Crystal & Space group & System & Functional & Remark & Result & lab value \\
\hline
ScZr6Zn & Amm2 & - & r²SCAN & - & mean atomic volume 22.3 Å³/atom & - \\
YMg2Ni9 & R-3m & - & r²SCAN & - & bulk modulus B 148 GPa & - \\
Ag2HgSI2 & Cmc21 & - & r2SCAN+rVV10 & - & number of 4d electrons per silver atom in filled states 9.9; band center ε_4d − E_VBM of occupied Ag states -2.83 eV; number of 5d electrons per mercury atom in filled states 9.9; band center ε_5d − E_VBM of occupied Hg states -6.78 eV; number of 3p electrons per sulfur atom in filled states 4.8; band center ε_3p − E_VBM of occupied S states -3.20 eV & - \\
YbRu2Ge2 & I4/mmm & - & HSE06 & - & density of states within about 0.2 eV of the Fermi energy 0.299 states/eV per atom & - \\
ThOs2 & Fd-3m & - & r²SCAN & - & 11 component of the elastic stiffness tensor in Voigt notation 263 GPa; 12 component of the elastic stiffness tensor in Voigt notation 204 GPa; 44 component of the elastic stiffness tensor in Voigt notation 28.3 GPa & - \\
YHfPt6 & Cmmm & Cmmm configuration & PBEsol & - & mean atomic volume 16.2 Å³/atom & - \\
I4mm Pb2ZrTiO6(110) [perovskite (100)] on P21/c As2Se3(010) & - & - & r2SCAN+rVV10 with HSE06 band edges & - & valence band offset E_v(Pb2ZrTiO6) − E_v(As2Se3) 0.0471 eV & - \\
LaRuP & P213 & - & r²SCAN & - & intensity reflection coefficient at 450 nm 51 %; intensity reflection coefficient at 550 nm 56 %; intensity reflection coefficient at 633 nm 58 %; intensity reflection coefficient at 650 nm 59 % & - \\
P-3m1 SnSe2(0001) on P-3c1 Mg4Nb2O9(0001) & - & - & r2SCAN+rVV10 & - & ideal work of separation 0.362 J m-2; shortest distance across the interface 2.87 Å; interfacial dipole shift -0.0223 eV & - \\
Pt2GaSe3 & P-3m1 & - & r2SCAN+rVV10 & - & EFG V_zz (Ga) -1.19 ×10²¹ V/m²; η_Q(Ga) 0.00; Ga quadrupolar coupling magnitude 4.93 MHz; highest pure quadrupole resonance frequency of gallium 2.46 MHz; EFG V_zz (Se) -6.49 ×10²¹ V/m²; η_Q(Se) 0.42 & - \\
AgReO4 & I41/a & holes & HSE06 + spin-orbit coupling & - & thermopower at room temperature for a doping level of 1e+18 cm⁻³ 786 μV/K; thermopower at room temperature for a doping level of 1e+19 cm⁻³ 588 μV/K; thermopower at room temperature for a doping level of 1e+20 cm⁻³ 389 μV/K; thermopower at room temperature for a doping level of 1e+21 cm⁻³ 192 μV/K & - \\
Zn23BeS23 & P1 & - & LDA & - & mean atomic volume 18.5 Å³/atom & - \\
Ag5BiS6 & C2/m & - & r²SCAN & - & wavelength of the reflectance dip 490 nm; reflectivity at the dip wavelength 25 % & - \\
ZrP2O6F2 & P-3m1 & +3% biaxial strain parallel to (0001), zero out-of-plane strain & SevenNet-0+D3(BJ) (machine-learned potential) & - & elastic strain energy 16.22 meV per atom; avg. in-plane stress (+ = tension) 6.055 GPa & - \\
Ni7Si2Sb & I4/mmm & 121Sb Mössbauer spectrum & r²SCAN & - & δ(Sb) relative to InSb 3.45 mm/s; signed quadrupole coupling constant (QCC) of Sb 0.31 mm/s; EFG V_zz (Sb) -0.70 ×10²¹ V/m²; η_Q(Sb) 0.00 & - \\
SrAlAs & Pnma & - & r2SCAN+rVV10 & - & mean Bader basin volume V_Bader of Sr 19.7 Å^3; mean Bader basin volume V_Bader of Al 19.1 Å^3; mean Bader basin volume V_Bader of As 39.0 Å^3 & - \\
Al2PSb & I-42d & -2.4% uniaxial strain along [100], other dimensions held & HSE06 & - & ⟨d_NN⟩ 2.436 Å; minimum first-shell distance around P 2.371 Å; first-shell P bond distance (max.) 2.374 Å & - \\
Sr3Cr2MoO9 & P-3m1 & - & r2SCAN+U & - & mean atomic volume 11.9 Å³/atom & - \\
Ag2Cu(SeO3)2 & C2/m & - & HSE06 & - & computed VBM–CBM gap 2.81 eV & - \\
BaEu2PdO5 & P4/mbm & - & r²SCAN & - & mean atomic volume 14.5 Å³/atom & volume 14.40 Å³/atom (diffraction) \\
HfNbAu6 & C2/m & - & r²SCAN & - & resistivity–mean free path product along the worst axis 15.6 ×10⁻¹⁶ Ω m² & - \\
Ge0.9375Si0.0625/Ge0.59375Si0.40625 interface grown on Si0.375Ge0.625(001) & - & - & HSE06 + spin-orbit coupling & - & conduction band offset E_c(Ge0.59375Si0.40625) − E_c(Ge0.9375Si0.0625) -0.185 eV; valence band offset E_v(Ge0.9375Si0.0625) − E_v(Ge0.59375Si0.40625) 0.346 eV; computed E_g(Ge0.9375Si0.0625) 0.769 eV; computed E_g(Ge0.59375Si0.40625) 0.931 eV & - \\
Sr3Ag4Ge2 & C2/m & - & r²SCAN & - & D(E_F) 0.47 per eV per atom & - \\
Sr5As4 & Cmce & - & r2SCAN + spin-orbit coupling & The undoped crystal's own electrons and holes change the coefficient by 10 μV/K or more up to 10¹⁸ per cm³ at 600 K and up to 10¹⁹ at 900 K, and the second set's often at heavier doping and lower temperature too. Those values hang on the gap, and on giving electrons and holes the same relaxation time. r2SCAN usually makes a gap too narrow. HSE06 gives these bands a gap of 1.03 eV & conductivity-to-relaxation-time ratio (undoped, a direction, 600 K) 0.0012 ×10¹⁸ per Ω m s; conductivity-to-relaxation-time ratio (undoped, a direction, 900 K) 0.013 ×10¹⁸ per Ω m s; intrinsic b-axis conductivity per unit relaxation time (σ_b/τ) at T = 600 K 0.023 ×10¹⁸ per Ω m s; intrinsic b-axis conductivity per unit relaxation time (σ_b/τ) at T = 900 K 0.32 ×10¹⁸ per Ω m s; undoped electrical conductivity over relaxation time along the c axis at 600 K 0.035 ×10¹⁸ per Ω m s; undoped electrical conductivity over relaxation time along the c axis at 900 K 0.47 ×10¹⁸ per Ω m s & - \\